r²SCAN run on AgPd5Ni3 in Cmmm finished: density = 10.91 g/cm³, energy above competing phases = 26 meV/atom, cohesive energy = 4.15 eV/atom, states at Fermi level = 0.75 per eV per atom
GGA-PBEsol run on Ru4UB in P6/mmm finished: net moment = 0.15 μB/atom
r²SCAN run on SrTa/HfO2 interface (remark: a learned potential made the glass; this method failed a lab check: effective work function on HfO₂) finished: effective work function = 3.23 eV
r2SCAN+rVV10 run on Ca7Rb2 in P-3m1 finished: density = 1.71 g/cm³, energy above competing phases = 72 meV/atom, cohesive energy = 1.84 eV/atom, states at Fermi level = 0.69 per eV per atom
GGA-PBEsol run on Al4Ga3InSb8 in R3m (remark: doubtful: the gap is so narrow that the bands may be crossed or inverted) finished: calculated smallest direct gap = 0.128 eV
r²SCAN run on GaRuCr in I4mm finished: states at the Fermi level per eV per atom of its element (Cr 3d) = 0.87, states at the Fermi level per eV per atom of its element (Ru 4d) = 0.61, states at the Fermi level per eV per atom of its element (Ga 4s) = 0.026, states at the Fermi level per eV per atom of its element (Ga 4p) = 0.15
r2SCAN+rVV10 with HSE06 band edges run on Cd5TeS4 in I-4m2, europium atom occupying a cadmium lattice site (Eu_Cd), Wyckoff site 2a, (x, y, z) = (0, 0, 0), atomic chemical potentials minimizing the defect formation energy finished: formation energy with Fermi level in mid gap = 0.99 eV
r²SCAN run on ScOF in P21/c, temperature: 300 K finished: lattice thermal conductivity = 6.2 W/(m K), isotopically pure lattice thermal conductivity = 6.2 W/(m K), lattice thermal conductivity in 100 nm grains = 5.2 W/(m K), lattice thermal diffusivity = 2.3 mm²/s, isochoric heat capacity = 2.67 MJ/(m³ K), heat capacity weighted anharmonic linewidth percent of frequency = 1.9
r²SCAN run on GaCrTaC in P63mc finished: bulk modulus = 170 GPa
HSE run on Al4Ga2LuP7 in Imm2, at p = 2 GPa finished: calculated smallest direct gap = 1.966 eV
r2SCAN shifted to the HSE06 gap run on GaNiSm3S7 in P63 (remark: 4f levels left out) finished: onset of direct absorption at 1 per μm = 3.00 eV, calculated onset above band gap = 0.13 eV, onset of direct absorption at 10 per μm = 3.10 eV, direct absorption at 589 nm = 0.00 per μm, efficiency of an ideal solar cell 0.5 μm thick by direct absorption = 4.3 %
r2SCAN+rVV10 run on C6H6 in Pbca finished: nearest neighbours (C–H) = 1.08 Å
r2SCAN+rVV10 run on Cr(110) in contact with KBr(110) (remark: this method failed a lab check: a work of adhesion's change between two substrates) finished: work of separation = 0.64 J/m², work of adhesion (at most twice the metal's surface energy) = 0.64 J/m², contact angle = 143 degrees
r²SCAN run on V2EuO6 in C2/m finished: site moments (Eu) = 6.32 μB, site moments (V) = 0.22 μB
r²SCAN run on Mg4AgAu3 in R-3m finished: mean Bader charge (Mg) = 1.61 e, mean Bader charge (Ag) = -0.97 e, mean Bader charge (Au) = -1.82 e
rev-vdW-DF2 run on TiNAt in Pmmn finished: energy of formation = -1.26 eV/atom
r²SCAN run on Sn2Au2Ba in P4/nmm finished: colour CIELAB (L*) = 77, colour CIELAB (a*) = 3, colour CIELAB (b*) = 2, colour CIELAB (C*) = 3
r²SCAN run on HfPt2Si in Cmcm finished: resistivity times mean free path along worst axis = 34.8 ×10⁻¹⁶ Ω m²
r²SCAN run on Heusler SnVCo2 finished: electrons per atom (filled shells, Sn 5p) = 3.2, band centre from the Fermi level (filled shells, Sn 5p) = -4.49 eV
r²SCAN run on InNb3 in P4/mmm finished: width of hyperbolic range = 0.00 eV, mean interband ε2 from 800 to 2500 nm = 45
r²SCAN run on PbAg2Cs3F9 in P-3m1 finished: volume = 18.8 Å³/atom
r²SCAN run on WTaDyCaN4 in Pmma (remark: 4f moments left out) finished: net moment = 0.00 μB/atom
HSE run on AuYSe2 in P-421m finished: calculated least direct gap = 1.16 eV, calculated band gap with spin-orbit coupling = 1.13 eV, calculated least direct gap with spin-orbit coupling = 1.13 eV
r²SCAN run on Pd8Ca in I4/mmm finished: shear modulus = 45.7 GPa, Young's modulus = 124 GPa, Poisson ratio = 0.36, density = 10.4 g/cm³, hydrostatic bulk modulus = 145 GPa, universal anisotropy index = 1.5
r2SCAN+rVV10 shifted to the HSE06 gap run on C16H38Br2N2O2 in P-1 finished: refractive index at 589 nm (at 38° from c) = 1.63, refractive index at 589 nm (at 36° from a) = 1.64, refractive index at 589 nm (at 47° from b) = 1.65
r2SCAN+rVV10 run on theta-Al2O3 finished: volume = 9.3 Å³/atom; vs experiment: volume = 9.37 Å³/atom (diffraction)
r2SCAN+rVV10 run on Ba4BiAsI2 in P2/m finished: field gradient Vzz (Bi) = 11.5 ×10²¹ V/m², field gradient's asymmetry (Bi) = 0.35, quadrupole coupling size (Bi) = 117 MHz, highest NQR line (Bi) = 19.3 MHz, field gradient Vzz (As) = 3.00 ×10²¹ V/m², field gradient's asymmetry (As) = 0.48
r2SCAN+rVV10 with HSE06 band edges run on NiSi3P4(100) with a NiGe(001) overlayer (remark: this method failed a lab check: a barrier's change between two metals on one substrate) finished: electron barrier = 0.61 eV, hole barrier = 0.31 eV
r²SCAN run on NiCuS2 in Cmc21 finished: elastic constant (C44) = 43.9 GPa, elastic constant (C55) = 17.8 GPa, elastic constant (C66) = 4.7 GPa
GGA-PBEsol run on EuFCl (100) in P4/nmm, thickness t = 10.1 Å finished: surface electron affinity = 1.65 eV
r2SCAN+rVV10 run on Mg2Te13 in C2 finished: net moment = 0.00 μB/atom
r²SCAN run on tau-Sn2Ni21B6 finished: field gradient Vzz (Sn) = 0.00 ×10²¹ V/m², field gradient Vzz (B) = 0.26 ×10²¹ V/m², field gradient's asymmetry (B) = 0.00, quadrupole coupling size (B) = 0.260 MHz, highest NQR line (B) = 0.130 MHz